[SCAN] α-BeCl2 (space group Ibam): lattice constant a = 5.334 Å, lattice constant b = 9.851 Å, lattice constant c = 5.221 Å [lab value: a = 5.285, b = 9.807, c = 5.227 Å (diffraction, on the paper's own axes)]